Computed values

Within r2SCAN, TiPdGe in P-62m, #189 (+3.6% biaxial strain parallel to (0001), zero out-of-plane strain) is found to have a density of states within about 0.2 eV of the Fermi level of 0.411 states/eV per atom, an energy relative to the unstrained cell of 40.64 meV/atom and a mean in-plane stress, positive in tension of 10.72 GPa.
MgCdHg4Te6 in P3m1 was studied in r2SCAN, where its lowest optical phonon at the zone centre (negative if imaginary) equals 14.89 cm⁻¹.
Sc2CrRu3 in P63/mmc, #194 was studied in r2SCAN, where its largest spin moment within a sphere equals 2.38 μB, its mean spin splitting in the top 1 eV of filled states equals 0.032 eV, its mean spin splitting in the bottom 1 eV of empty states equals 0.027 eV, its largest spin polarisation of a current equals 0.0 % and its best other order less best altermagnet equals 48 meV per magnetic atom.
Within r2SCAN with HSE06 band edges, the N_O defect in Ba3In2O6 in I4/mmm, #139 (Wyckoff position 8g (0, 0.5, 0.08)) is found to have an emission width at 300 K (hole capture at charge -1) of 0.53 eV.
TaPd in P4/nmm, #129 was studied in PBEsol, where its formation energy equals -0.38 eV per atom.
Within HISS, strontium zinc oxide (SrZnO2) in P3121, #152 is found to have a theoretical smallest direct gap of 4.725 eV, a hole mass (harmonic mean over directions) of 2.280 m_e, a shear modulus (Hill average) of 36.57 GPa, a Young's modulus (Hill average) of 98.55 GPa, an elastic constant C11 of 164.1 GPa and an elastic constant C12 of 97.74 GPa. Measurements on SrZnO2 (Pnma) find a band gap of 3.95 eV (nanostructure, optical absorption edge).
Pb3O4 in Pbam was studied in HSE12s, where its theoretical band gap equals 2.06 eV. When Pb3O4 (red lead, P42/mbc) is measured, the band gap is 2.14 eV.
Within r2SCAN, scandium(III) selenide (Sc2Se3) in C2/m, #12 is found to have an energy above hull of 0.0 meV/atom, a cohesive energy of 5.10 eV/atom and a density of 4.49 g/cm³. Experimentally, Sc2Se3 (Fddd) has a cohesive energy of 4.91 eV per atom (heats of formation). Experimentally, Sc2Se3 (Sc2S3 type, orthorhombic, Fddd) has a density of 4.55 g/cm³ (298 K).
Within r2SCAN+rVV10, Cs2Sc2PaS6 in C2/m, #12 is found to have a hole mass (along a) of 21 m_e and a hole mass (along b) of 32 m_e.
Within r2SCAN, Ta3V8In in P3m1, #156 is found to have a states at Fermi level with spin-orbit coupling of 0.96 per eV per atom.
LaZn3Al in I4mm, #107 (-1.6% axial strain in the [110] direction) was studied in HSE06, where its theoretical band gap equals 0.00 eV.
NiCu3Al in I4mm (at 7.5 GPa) was studied in r2SCAN, where its volume equals 11.2 Å³ per atom.
Within r2SCAN+rVV10, UHSeS in R3m, #160 is found to have an energy above hull of 169 meV/atom, a cohesive energy of 4.65 eV/atom, a density of 7.39 g/cm³ and a formation energy with spin-orbit coupling of -1.155 eV/atom.
Within r2SCAN+U shifted to the HSE06 gap, Cu3Ni(OH)6Cl2 in R-3m, #166 is found to have an onset of direct absorption at 1 per μm of 3.89 eV, a theoretical onset above band gap of 0.08 eV, an onset of direct absorption at 10 per μm of 4.23 eV, a direct absorption at 589 nm of 0.00 per μm and an efficiency of an ideal solar cell 0.5 μm thick by direct absorption of 0.1 %.
LiMgF3 in R3c, #161 was studied in r2SCAN shifted to the HSE06 gap, where its refractive index at long wavelengths equals 1.37, its electronic permittivity equals 1.89, its refractive index at 589 nm equals 1.38, its birefringence at long wavelengths equals 0.002, its birefringence at 589 nm equals 0.002 and its Abbe number equals 130.
ordered In0.8Ga0.2As0.8Sb0.2 in I-4m2, #119 ((001) biaxial strain, ε = -0.75%) was studied in r2SCAN, where its volume equals 28.4 Å³ per atom.